Calculated properties

When TiGa2ZnN4 (space group P21, No. 4) is calculated with DD-r2SCANH with spin-orbit coupling, the computed Eg is 4.16 eV. We ran DFT-r2SCAN on Sc2Pt2O7 (space group Fd-3m, No. 227) and found that its computed Eg is 2.18 eV. When Ba3PCl3 (space group Pm-3m, No. 221) is calculated with DFT-HSE06, the computed Eg is 1.65 eV. We ran DFT-r2SCAN on MoZnHgO4 (space group F-43m, No. 216) and found that its computed Eg is 3.72 eV. When half-Heusler niobium iron antimonide is calculated with TPSS, the computed Eg is 0.58 eV. When it is measured, the band gap is 0.51 eV (at an unstated temperature, from high-temperature transport measurements). When cubic cesium cadmium chloride (space group Pm-3m, No. 221) is calculated with GW (G0W0@PBE), the computed Eg is 3.45 eV. Experimentally, CsCdCl3 (P63/mmc) has an optical gap of 4.75 eV (optical absorption). When rock-salt SrTe (space group Fm-3m) (-0.8% biaxial strain in the (001) plane) is calculated with GW (G0W0@PBE), the computed Eg is 2.73 eV. In experiments on unstrained SrTe (Fm-3m), the smallest direct gap is 3.6 eV (optical spectroscopy). We ran DFT (LDA) on an isolated sheet of silicon (2L, parallel orientation, Si eclipsing Si) and found that its computed Eg is 0.00 eV. When elpasolite CLYC (space group Fm-3m, No. 225) is calculated with DFT-HSE06, the computed Eg is 6.33 eV. As measured, it has a band gap of 7.5 eV (estimate from optical spectroscopy). When brucite MgH2O2 is calculated with HSE06@PBE, the computed Eg is 6.50 eV. When SnSi5C6 (space group R3, No. 146) is calculated with DFT-PBE, the computed Eg is 2.36 eV. When cubic rubidium sulfide (external pressure of 2 GPa) is calculated with DFT (LDA), the computed Eg is 2.06 eV. We ran DFT-r2SCAN on MnCuLiF6 (space group P42nm, No. 102) and found that its computed Eg is 0.92 eV. We ran GLLB-SC on Pb2SeTe (space group P4mm) (-0.5% uniaxial strain along [001]) and found that its computed Eg is 0.94 eV. Experimentally, unstrained PbSe0.5Te0.5 (alloy, Fm-3m) has a band gap of 0.3 eV (300 K, optical gap). We ran PW91 on AlTi2N (space group P63/mmc, No. 194) and found that its computed Eg is 0.00 eV. As measured, it has a band gap of 0 eV (MAX phase, a metal, no gap). We ran DFT-HSE06 on famatinite Cu3SbS4 and found that its computed Eg is 0.83 eV. In experiments on it, the band gap is 0.74 eV (famatinite, 298 K). We ran GW (G0W0@r2SCAN) on NaCaSb (space group P-62m) and found that its computed Eg is 1.97 eV. We ran RPBE+D3 on AlGa2N3 (space group Imm2, No. 44) and found that its computed Eg is 2.59 eV. In the lab, AlGa2N3 (alloy, P63mc) shows a band gap of 4.09 eV (film, photoluminescence peak). We ran DFT (LDA) on antifluorite Na2Se (space group Fm-3m) (+2% biaxial strain in the (110) plane, other dimensions held) and found that its computed Eg is 1.95 eV. When MoTaC2 (space group P-3m1, No. 164) is calculated with DFT-PBEsol, the computed Eg is 0.00 eV. We ran DFT-HSE06 on NO2I (space group P4bm, No. 100) and found that its computed Eg is 2.24 eV. We ran DFT-r2SCAN on Fe2KRbO4 (space group I-4, No. 82) and found that its computed Eg is 2.55 eV. We ran HSE06@PBE on ZrCO4 (space group I41/amd, No. 141) and found that its computed Eg is 6.42 eV. When NaKB2O4 (space group R32, No. 155) is calculated with DFT-HSE06, the computed Eg is 5.84 eV.